Calculated properties

## W4Cr5 (I4/mmm)
DFT-r2SCAN results
DOS(E<sub>F</sub>): 0.27 per eV per atom

## NbTeSe (R3m, No. 160)
r2SCAN+rVV10 results
Nb-site μ<sub>spin</sub> magnitude (incl. SOC): 0.51 μ_B
total spin mag. moment incl. SO coupling: 0.85 μB per formula unit

## TaWMo<sub>2</sub> (Imm2, No. 44)
DFT-PBEsol results
transverse wave speed c<sub>T</sub> in a polycrystalline solid: 2.910 km s⁻¹
Debye temperature Θ<sub>D</sub> from the average sound velocity: 385.1 K

## C<sub>13</sub>H<sub>11</sub>NO<sub>3</sub>S (P-1, No. 2)
r2SCAN+rVV10 results
C 2p PDOS per atom integrated over occupied states: 2.8
occupied C 2p band centre relative to the VBM: -4.16 eV
H 1s PDOS per atom integrated over occupied states: 0.7
occupied H 1s band centre relative to the VBM: -5.37 eV
O 2p PDOS per atom integrated over occupied states: 4.7
occupied O 2p band centre relative to the VBM: -3.01 eV

## CdSnO2 (I-42d)
MACE-MPA-0 (machine-learned potential) results
volume: 18 A^3/atom

## Pnnm RuAs<sub>2</sub>(001) with an I-42d AgAlTe<sub>2</sub>(103) overlayer
r2SCAN+rVV10 with HSE06 band edges results
valence band offset of the film with respect to the substrate: -0.21 eV
conduction band offset of the film with respect to the substrate: 0.75 eV

## Pt<sub>2</sub>Ga<sub>2</sub>Ge (P-3m1, No. 164)
DFT-r2SCAN results
volume: 17 A^3/atom

## tetragonal DyNbO<sub>4</sub>
DFT-HSE06 results
remark: 4f levels left out
computed VBM–CBM gap: 5.5 eV
lab value: DyNbO4 (monoclinic fergusonite, C2/c): band gap 4.93 eV (powder, UV-vis diffuse reflectance)

## Li<sub>2</sub>ZrP<sub>2</sub> (P-3m1, No. 164)
PET-OMat-S (machine-learned potential) results
remark: without LO-TO splitting
highest phonon wavenumber at q = 0 (without LO–TO splitting): 418 cm^-1

## Mn<sub>5</sub>Ni (Amm2, No. 38)
DFT-r2SCAN results
formation enthalpy: -0.1 eV per atom

## NaCuO<sub>2</sub> (C2/m, No. 12), at 300 K
DFT-r2SCAN results
frequency ω at which the normalized cumulative κ<sub>L</sub> of 100 nm grains reaches 50%: 144 cm^-1
frequency ω at which the normalized cumulative κ<sub>L</sub> of 100 nm grains reaches 90%: 294 cm^-1

## Zr<sub>4</sub>GaC<sub>3</sub> (P6<sub>3</sub>/mmc, No. 194)
DFT-PBEsol results
bulk elastic modulus: 170 GPa

## SrPdIrO<sub>6</sub> (P-31c, No. 163)
DFT-r2SCAN results
bulk elastic modulus: 103 GPa

## ordered Cs<sub>1.5</sub>Rb<sub>0.5</sub>ZnGe (Pm, No. 6)
DFT-r2SCAN results
volume: 38 A^3/atom

## TiCuZn2 (P4/mmm)
DFT-r2SCAN results
optical reflectivity R at 450 nm: 48 %
optical reflectivity R at 550 nm: 46 %
optical reflectivity R at 633 nm: 50 %
optical reflectivity R at 650 nm: 50 %

## Na2MnTiS4 (P2/m)
DFT-r2SCAN results
remark: without LO-TO splitting
highest phonon wavenumber at q = 0 (without LO–TO splitting): 334 cm^-1

## Zr<sub>2</sub>Ir<sub>3</sub>Si (R-3m, No. 166)
DFT-r2SCAN results
optical reflectivity R at 450 nm: 49 %
optical reflectivity R at 550 nm: 54 %
optical reflectivity R at 633 nm: 54 %
optical reflectivity R at 650 nm: 54 %

## HfAuCuZn (F-43m, No. 216)
DFT-HSE06 results
lowest q = 0 optical phonon frequency ν<sub>opt</sub> (minus sign if imaginary): 106.2 cm^-1

## Ba4PbO5 (I4)
DFT-r2SCAN results
m<sub>e</sub>* (∥ ab): 0.89 m_0
electron m* (∥ c): 0.52 m_0

## Fm-3m Rh(110) deposited on R3c BiAlO<sub>3</sub>(11-20)
r2SCAN+rVV10 results
minimum atom–atom distance between film and substrate: 1.96 Å
interface dipole: -0.925 eV

## HfZrRuN<sub>3</sub> (P3m1, No. 156)
mBEEF results
volume: 11 A^3/atom

## TiTa<sub>2</sub>VCr<sub>5</sub> (P-3m1, No. 164)
DFT-r2SCAN results
bulk elastic modulus: 235 GPa

## MgSb<sub>4</sub>Se<sub>7</sub> (C2/m, No. 12)
r2SCAN with spin–orbit coupling results
remark: The undoped crystal's own electrons and holes change the coefficient by 10 μV/K or more up to 10¹⁸ per cm³ at 600 K and up to 10¹⁹ at 900 K, and the second set's often at heavier doping and lower temperature too. Those values, of which some even have their sign reversed, hang on the gap, and on giving electrons and holes the same relaxation time. r2SCAN usually makes a gap too narrow. HSE06 gives these bands a gap of 0.57 eV
intrinsic S at T = 300 K (DOS scattering model): -623 uV/K
intrinsic S at T = 600 K (DOS scattering model): -346 uV/K
intrinsic S at T = 900 K (DOS scattering model): -230 uV/K

## YBi<sub>2</sub>Cu<sub>2</sub>O<sub>4</sub>Se<sub>2</sub>(001) surface (I4/mmm, No. 139), Se termination above 2 Cu
DFT-r2SCAN results
E<sub>vac</sub> − E<sub>F</sub>: 5.9 eV